Laboratory data

composition, source, unit cell volume [Å³]
"Sc(Al2Fe)4 (I4/mmm, Z = 2)", measured, 369.8
"LaFeAsO (ZrCuSiAs type, P4/nmm, 8 atoms per cell)", measured, 142.3
"Ba2SiO4 (Pnma, Z = 4, powder XRD)", measured, 445.8
"KF (Fm-3m, Z = 4, diffraction)", measured, 152.6
"LaCoO3 (rhombohedral perovskite, R-3c, hexagonal axes, 30 atoms per cell)", measured, 334.2
"VRu (Pm-3m, Z = 1, polycrystal, X-ray diffraction)", measured, 27.08
"KBF4 (Pnma, Z = 4, diffraction)", measured, 278.6
"Ca3SnO (cubic antiperovskite, Pm-3m, Z = 1)", measured, 112.7
"CuTaN2 (R-3m, hexagonal axes, Z = 3, powder)", measured, 148.5
"K2TiH2O3F4 (P21/c, 48 atoms per cell, diffraction)", measured, 635.7
"LaCrO3 (Pnma, 20 atoms per cell, polycrystal, 295 K, powder X-ray diffraction)", measured, 234.6
"BiCuSO (P4/nmm, 8 atoms per cell)", measured, 128.1
"C7H3IN4 (P21, 30 atoms per cell, 100 K, diffraction)", measured, 396.6
"Mn2Ga5 (Mn2Hg5 type, P4/mbm, Z = 2)", measured, 208.8
"C21H12OS2 (P2/c, Z = 2, 293 K, diffraction)", measured, 784.4
"La (β (A1, fcc), Fm-3m, 4 atoms per cell, high-temperature phase)", measured, 149.2
"LiIO4 (P21/c, Z = 4, diffraction)", measured, 345.5
"EuTe (Fm-3m, 8 atoms per cell, 298.15 K)", measured, 287.3
"GaNi (Pm-3m, Z = 1)", measured, 24.06
"LaCo8P5 (Pmmn, Z = 2, diffraction)", measured, 352.8
"CsC10 (Im-3, 132 atoms per cell, diffraction)", measured, 1639
"NO2 (Im-3, 36 atoms per cell, diffraction)", measured, 469.1
"Ni2Ge (NiAs type, P63/mmc, Z = 2)", measured, 68.1
"SrMoO4 (I41/a, 24 atoms per cell, powder XRD)", measured, 351.5